Calculated properties

HSE06 run on C₁₂H₂₁NO (P2₁) finished: theoretical electronic band gap = 5.32 eV
HSE06 run on Zn2GeTe4 (P-3m1) finished: theoretical electronic band gap = 0.00 eV
r2SCAN run on In₃PtLa (I4mm) finished: theoretical electronic band gap = 0.00 eV
r2SCAN run on BiAg₄P₁₀ (R3m) finished: theoretical electronic band gap = 0.00 eV
GW (G0W0 from r2SCAN) run on CdSiP₂ (Pna2₁), start: r²SCAN finished: theoretical electronic band gap = 2.49 eV; vs measured: CdSiP2 (I-42d): band gap = 2.2 eV
r2SCAN run on AlSiO₃ (P3̄1m), uniaxial strain ε = -2% along [11̄00] finished: theoretical electronic band gap = 5.84 eV
RS-DDH run on C₄H₅N₃O₂ (P1), at p = 1.5 GPa finished: theoretical electronic band gap = 4.44 eV
HSE06 run on CeCaO₂Te (I4mm) finished: theoretical electronic band gap = 1.09 eV
HSE06 run on CaNi2P2 (I4/mmm) finished: theoretical electronic band gap = 0.00 eV
HSE06 run on Cs2InBiI6 (R-3) finished: theoretical electronic band gap = 1.33 eV
HSE06 run on GaLiNaBr₃ (P2₁/m) finished: theoretical electronic band gap = 3.98 eV
HISS run on GaNiInF₆ (P312) finished: theoretical electronic band gap = 5.07 eV